Simulation summary

HSE06 gives NbMo3CN3 (P3m1) a calculated band gap Eg of 0.0 eV. HSE12s predicts that TaNb (Fd-3m) has a calculated band gap Eg of 0.0 eV. HSE06 predicts that Cs2Ca2TeO6 (R-3) has a calculated band gap Eg of 4.3 eV. r²SCAN predicts that Ag3Au4Sn (I4/mmm) has a calculated band gap Eg of 0.0 eV. As measured, Ag2In2GeSe6 (Cc) has an optical gap of 1.59 eV (single crystal, 200 K). PBE gives Ag2In2GeSe6 (Cc) a calculated band gap Eg of 0.4 eV. HSE06 predicts that C2H3N5O2 (P2_1/c) has a calculated band gap Eg of 4.8 eV. HSE06 predicts that Al4AsSb3 (Cm) (on the lattice of Al4PSb3) has a calculated band gap Eg of 1.2 eV. mBEEF predicts that half-Heusler TiPtGe (uniaxial [110] strain of -0.75%) has a calculated band gap Eg of 1.0 eV. HSE06 gives LiPrGe (P-62m) (remark: 4f levels left out) a calculated band gap Eg of 0.0 eV. Experimentally, LuVO4 (I41/amd) has a band gap of 3.87 eV (luminescence excitation spectra). HSE06 gives LuVO4 (Cmcm) a calculated band gap Eg of 4.9 eV. RS-DDH gives Sr4PoS3 (Pm-3m) a calculated band gap Eg of 3.4 eV. HSE06 gives HfTi2GeO8 (Imm2) (on the lattice of HfSn2GeO8) a calculated band gap Eg of 2.9 eV. r²SCAN gives Sr5GeAs2 (Pnma) a calculated band gap Eg of 0.3 eV. HSEsol predicts that FeTe2O5Br (P21/c) has a calculated band gap Eg of 2.9 eV. HSE06 predicts that a (100)-oriented film of Ti5Sn (approximately 8 Å thick, with Zr on the outermost Ti sites) has a calculated band gap Eg of 0.0 eV. HSE06 predicts that CoPtAs (F-43m) has a calculated band gap Eg of 0.0 eV. r²SCANh gives Cu2ZnSiSe3S (Cm) a calculated band gap Eg of 1.7 eV. HSE06 predicts that PdGa2F6 (Fm-3m) has a calculated band gap Eg of 2.5 eV. HSE06 predicts that Rb2LiYBr6 elpasolite (Fm-3m) has a calculated band gap Eg of 5.3 eV. DD-r²SCANH predicts that Ag3AlGa2O6 (C2/m) (uniaxial [001] strain of -1%) has a calculated band gap Eg of 2.8 eV. r²SCAN predicts that DyPtGa (Pnma) (remark: 4f levels left out) has a calculated band gap Eg of 0.0 eV. In experiments on unstrained SiO2 (phase not stated), the band gap is 9.0 eV (indirect). HSE06 predicts that SiO2 (P6322) (-1.6% uniaxial strain along [11-20]) has a calculated band gap Eg of 7.3 eV. r²SCAN predicts that InNb6S8 (P-3) has a calculated band gap Eg of 0.0 eV. HSE06 predicts that YInSe2 (R-3m) has a calculated band gap Eg of 1.2 eV.